First-principles data

Formula & Space group & Method & Remark & Formation energy from the elements [eV/atom] & measured \\
\hline
Ag2S & P2_12_12_1, #19 & hybrid DFT (HSE06) & - & -0.09 & Ag2S (α): formation enthalpy -33 kJ/mol (298.15 K) \\
BiPd3O6 & Cmmm, #65 & DFT (r2SCAN) & - & -0.71 & - \\
rock-salt InTe & - & vdW-DF-cx & - & -0.29 & InTe (I4/mcm): formation enthalpy -0.373 eV/atom (298 K) \\
Mg2Ag3Ga & P2/m & BEEF-vdW & - & -0.15 & - \\
TlSr2TaO6 & P2_1/c, #14 & DFT (r2SCAN) & - & -2.68 & - \\
Co5PdHfGe4 & Amm2, #38 & rMS-RPBEl & doubtful: it includes the strain energy of another functional's geometry & -0.35 & - \\
LaRuP & P6_3/mmc, #194 & DFT (r2SCAN) & - & -1.06 & - \\
Li4InO2 & R-3m & r2SCAN+rVV10 & - & -1.58 & - \\
KSb4O6I & P6/mmm, #191 & DFT (r2SCAN) & - & -1.41 & - \\
Hf9Mo4S & P6_3/mmc, #194 & DFT (r2SCAN) & - & -0.31 & - \\
NaLiPd3O4 & Imm2, #44 & DFT (r2SCAN) & - & -1.02 & - \\
SrRh2As2 & P3221 & PET-MAD-S 1.6 (machine-learned potential) & - & -0.88 & - \\
TiFe3Al2 & P4/mmm, #123 & DFT (PBEsol) & - & -0.41 & - \\
Nd2Te3 & Pnma, #62 & HSE06, corrected for spin-orbit coupling & - & -1.72 & Nd2Te3 (phase not stated): formation enthalpy -190 kcal/mol (298 K) \\
BAl4PSb4 & R3m, #160 & DFT (r2SCAN) & - & -0.09 & - \\
MgPbSnTe3 & P3m1, #156 & DFT (LDA) & - & -0.47 & - \\
Li2SrAsH & Cmcm, #63 & DFT (PBEsol) & - & -0.78 & - \\
Ca2ScO3 & P-3m1, #164 & vdW-DF-cx & - & -3.11 & - \\
RhGa3 & P42/mnm & r2SCAN+rVV10 & - & -0.42 & formation enthalpy -179 kJ/mol (by direct synthesis calorimetry) \\
RbKZnSi & Amm2, #38 & SevenNet-0+D3(BJ) (machine-learned potential) & - & 0.00 & - \\
Na2IrN & P-3m1, #164 & DFT (r2SCAN) & - & -0.20 & - \\
ScAgHfS4 & Imma, #74 & DFT (PBEsol) & - & -1.43 & - \\
Zr2IrCo3 & R-3m, #166 & vdW-DF-C09 & doubtful: it includes the strain energy of another functional's geometry & -0.52 & - \\
Cu2HfAl & P6_3/mmc, #194 & DFT (r2SCAN) & - & -0.36 & - \\